Computed values

Br2Cl3INa2S (Fmm2); r²SCAN; lowest optical phonon frequency at Γ (imaginary shown as negative) -41.52 cm⁻¹; average high-frequency dielectric constant 4.151; zero-frequency electronic refractive index (directional average) 2.037
Mg3NbPt4 (P4/mmm); r²SCAN; shear modulus μ 75.1 GPa; modulus of elasticity 194 GPa; Poisson's ratio 0.29; density 12.5 g/cc; B 155 GPa; universal anisotropy factor AU 0.73
hexagonal BN(0001) covered by cubic GaN(110); r2SCAN+rVV10; work of separation per unit area 0.374 J/m²; smallest cross-interface atomic separation 3.21 angstrom; interfacial dipole 0.331 eV
orthorhombic potassium chlorate(VII); PBE+D3; low-frequency dielectric constant 6.2 [expt.: static permittivity = 5.9 (298 K, at 2 MHz)]
GeMoO8Y2 (I-4); HSE; lowest optical phonon frequency at Γ (imaginary shown as negative) 94.66 cm⁻¹
AsO6Y3 (R-3); r²SCAN; calculated Eg 3.07 eV
Ba2BiO6Sc (R-3), ε_biax = +2% in the (0001) plane, all other strains zero; r²SCAN; calculated minimum direct band gap 2.040 eV
BiSbTe3 (P2/m), zirconium substitutional on bismuth (Zr_Bi), under the most favorable growth conditions for the defect; r2SCAN+rVV10 with HSE06 band edges (remark: further charges may be stable); formation energy in the +1 charge state with the Fermi level at the valence band maximum 0.22 eV; formation energy in the 0 charge state with the Fermi level at the valence band maximum 0.86 eV
Ag2AsPSe2 (Pmn21), 2/2 superlattice; r²SCAN (remark: doubtful: the average over energy may be far from the value at the Fermi level itself, and can even change the other way); density of states N(E) averaged over approximately EF ± 0.4 eV 0.135 states/eV per atom
Ga4IrRh2 (Cmmm); r²SCAN; Rh-site field-gradient asymmetry parameter 0.49
cubic strontium chloride, uniaxial strain ∥ [110]: -2.4%; PBEsol+D3(BJ); lowest optical phonon frequency at Γ (imaginary shown as negative) 147.9 cm⁻¹
InAlSb2 (R3m), Sb on Al's site, in the growth that favours it most; r2SCAN+rVV10 with HSE06 band edges; formation energy in the -4 charge state with the Fermi level at the valence band maximum 6.86 eV
Au3LaSr (Cmcm); r²SCAN; zz component of the Sr electric-field-gradient tensor in its principal axis system 1.89 ×10²¹ V/m²; Sr-site field-gradient asymmetry parameter 0.54; magnitude of CQ(Sr) 14.0 MHz; highest pure quadrupole resonance frequency of strontium 2.27 MHz; zz component of the La electric-field-gradient tensor in its principal axis system -2.86 ×10²¹ V/m²
Sb2Zn (Immm), lattice parameters set to MgSb2 values; HSE; calculated Eg 0.00 eV
C20H13ClN2O3S (P-1); r2SCAN+rVV10; magnitude of CQ(Cl) 70.7 MHz; highest pure quadrupole resonance frequency of chlorine 35.5 MHz
Cu4Ga3GeSr2 (P-4m2); r²SCAN; 4s orbital population per Ge atom (occupied states) 1.6; occupied Ge 4s band centre relative to EF -8.41 eV; 4p orbital population per Ge atom (occupied states) 3.3; occupied Ge 4p band centre relative to EF -2.89 eV
Ga2Sc2Te (R-3m); r²SCAN; Tc (μ* = 0.10) 0.00 K; Tc (μ* = 0.16) 0.00 K
SrSO4 (Cmcm); r²SCAN; electron m* (∥ a) 0.49 m0; c-axis electron effective mass 0.51 m0; me* along b 0.54 m0
Au3LaO12Sc4 (Im-3), mobile electrons; HSE06 with spin–orbit coupling; thermopower at 600 K for a doping level of 1e+18 cm⁻³ -735 μV/K; thermopower at 600 K for a doping level of 1e+19 cm⁻³ -537 μV/K; thermopower at 600 K for a doping level of 1e+20 cm⁻³ -341 μV/K; thermopower at 600 K for a doping level of 1e+21 cm⁻³ -160 μV/K
SrMgPd2Zn (I-4m2); r²SCAN; incompressibility 69 GPa
GaSeSi (R-3m); r2SCAN+rVV10 and r2SCAN; αe 0.182; stabilisation energy of the electron polaron 5.2 meV; electron polaron mass 0.15 m0; hole Fröhlich parameter αh 0.331; Eb (hole polaron) 9.6 meV; effective mass of the hole polaron 0.29 m0
film of SrTiO3(110) on AlGaAs2(100) [zincblende (110)]; r2SCAN+rVV10 with HSE06 band edges; band offset VBM(SrTiO3) − VBM(AlGaAs2) -3.21 eV; band offset CBM(SrTiO3) − CBM(AlGaAs2) -1.62 eV
Au2Pt3Sr (P6/mmm); r²SCAN; NN Pt–Au separation 2.75 angstrom; Pt–Pt nearest-neighbor distance 2.75 angstrom; NN Sr–Au separation 3.17 angstrom
film of NdGaO3(100) on AlP(110); r2SCAN+rVV10 with HSE06 band edges (remark: 4f levels left out); band offset VBM(NdGaO3) − VBM(AlP) -3.31 eV; band offset CBM(NdGaO3) − CBM(AlP) 0.10 eV
Co6Sn6Y (P6/mmm); r²SCAN; DOS at EF with SOC 0.61 per eV per atom
C (Fd-3m), S on C's site next to a vacancy of C; r²SCAN (remark: at or just beyond a band edge in HSE06); E(+/0) - E_VBM -0.21 eV
CuIrMg2O6 (P21/c); r²SCAN; site-averaged Cu spin moment (incl. induced contributions) 0.57 μB; site-averaged Ir spin moment (incl. induced contributions) 2.39 μB
Li8N2Te (I41md), mobile electrons; HSE06 with spin–orbit coupling; peak τ-scaled power factor σS²/τ at 300 K 24 ×10¹⁰ W/(m K² s); peak τ-scaled power factor σS²/τ at 600 K 51 ×10¹⁰ W/(m K² s); peak τ-scaled power factor σS²/τ at 900 K 67 ×10¹⁰ W/(m K² s)
InN (P42/mnm); GGA-PBEsol; average volume per atom 16.1 Å^3/atom [expt.: InN (P63mc): volume = 15.39 Å³/atom (diffraction)]
K3PaSi2O8 (P-3m1); HSE; calculated min. direct gap 4.32 eV; calculated electronic band gap Eg with SOC included 4.20 eV; calculated minimum direct band gap with spin-orbit coupling 4.21 eV
C_As at the Pt(001)/GaAs(001) interface, 0.78×10¹⁴ atoms/cm²; r²SCAN (remark: an idealized interface; this method failed its lab check on Si and Ge); impurity segregation energy (interface minus bulk GaAs) -0.58 eV; change in electron barrier height upon doping 0.07 eV
ZrO2 glass, aluminum substitutional on zirconium (Al_Zr), arithmetic mean over sites; r²SCAN (remark: the same calculation in HSE06 failed its lab check; a learned potential made the glass); E(0/-) - E_VBM 0.37 eV